First-principles data

Within vdW-DF2, LaIr3 in R-3m is found to have a ΔH_f of -0.67 eV per atom. UO3 in Pnma was studied in DFT-r2SCAN, where its ΔH_f equals -3.23 eV per atom. Measurements on UO3 (orthorhombic) find a formation enthalpy of -1223.8 kJ/mol (298 K). SrMg2Au2Ga2 in R-3m was studied in DFT-r2SCAN, where its ΔH_f equals -0.58 eV per atom. LaGaO3 in Pcca was studied in r²SCAN+rVV10, where its ΔH_f equals -2.91 eV per atom. Sr4PdGa3 in Pmm2 was studied in DFT-r2SCAN, where its ΔH_f equals -0.53 eV per atom. Cs2Ga2BiAsO in Cm was studied in SevenNet-l3i5 (machine-learned potential), where its ΔH_f equals -0.69 eV per atom. Within vdW-DF2, La3Ni in Pnma is found to have a ΔH_f of -0.27 eV per atom. In the lab, it shows a formation enthalpy of -52.1 kJ/mol, or -0.135 eV/atom. Sc3S in Cmcm was studied in DFT-r2SCAN, where its ΔH_f equals -1.01 eV per atom. Li2LaBiS4 in P2/m was studied in DFT-PBEsol, where its ΔH_f equals -1.33 eV per atom. AgCd2GaSe4 in I-42m was studied in r²SCAN+D3(BJ)-ATM (remark: doubtful: it includes the strain energy of another functional's geometry), where its ΔH_f equals -0.63 eV per atom. Within DFT-r2SCAN, Cu2CdSiSe4 in I-42m is found to have a ΔH_f of -0.47 eV per atom. Ag7PbP3S12 in P21/c was studied in DFT-PBE (remark: it relaxed far from the starting structure), where its ΔH_f equals -0.23 eV per atom. Sc2GaB2 in Cmmm was studied in DFT-r2SCAN, where its ΔH_f equals -0.73 eV per atom. Within PET-OMATPES (a learned potential that was trained on r²SCAN), at its own relaxed structure and not DFT's, AuI in P4_2/ncm is found to have a ΔH_f of -0.09 eV per atom. Experiment gives it a formation enthalpy of 0.2 kcal/mol (298 K). pyrochlore Bi2Sn2O7 was studied in DFT-r2SCAN, where its ΔH_f equals -1.61 eV per atom. Within r²SCAN+rVV10, scheelite-type LuVO4 in I4_1/a is found to have a ΔH_f of -3.29 eV per atom. Cs2ZnGe3Se8 in P2_12_12_1 was studied in SCAN, where its ΔH_f equals -0.73 eV per atom. Within DFT-HSE06, CsPbF3 in Cmcm is found to have a ΔH_f of -2.55 eV per atom. Rb2MnSnBr6 in Fm-3m was studied in r²SCAN+U+rVV10, where its ΔH_f equals -1.41 eV per atom. CaSnSe2 in I4_1/amd was studied in r²SCAN+rVV10, where its ΔH_f equals -1.38 eV per atom. Within r²SCAN+rVV10, C12H19N3O2 in P-1 is found to have a ΔH_f of -0.24 eV per atom. Within r²SCAN+rVV10, AgCdGaTe3 in Cm is found to have a ΔH_f of -0.35 eV per atom. Within r²SCAN+rVV10, CsTlGeOS2 in C2/m is found to have a ΔH_f of -1.14 eV per atom. Within LAK, Ni2AuAg in Fm-3m is found to have a ΔH_f of 0.27 eV per atom. Gd(OH)S in P2_1/m was studied in DFT-r2SCAN, where its ΔH_f equals -2.23 eV per atom. Within DFT-r2SCAN, BiTe in Fm-3m is found to have a ΔH_f of -0.05 eV per atom. When BiTe (P-3m1) is measured, the formation enthalpy is -0.1762 eV/atom (298 K, EMF of concentration cells). Sr6Au(CN2)2N3 in P2_12_12 was studied in DFT-r2SCAN, where its ΔH_f equals -0.87 eV per atom. Within MACE-MPA-0 (machine-learned potential), In3GaN4 in P-4m2 is found to have a ΔH_f of -0.06 eV per atom. WNiB in Cmcm was studied in DFT-r2SCAN, where its ΔH_f equals -0.28 eV per atom. W3ZrS6Te2 in Imm2 was studied in rVV10, where its ΔH_f equals -0.76 eV per atom. Within DFT-r2SCAN, Zr2PdPt in Pmn21 is found to have a ΔH_f of -0.94 eV per atom. P2Se3 in P-3m1 was studied in r²SCAN+D4, where its ΔH_f equals 0.10 eV per atom.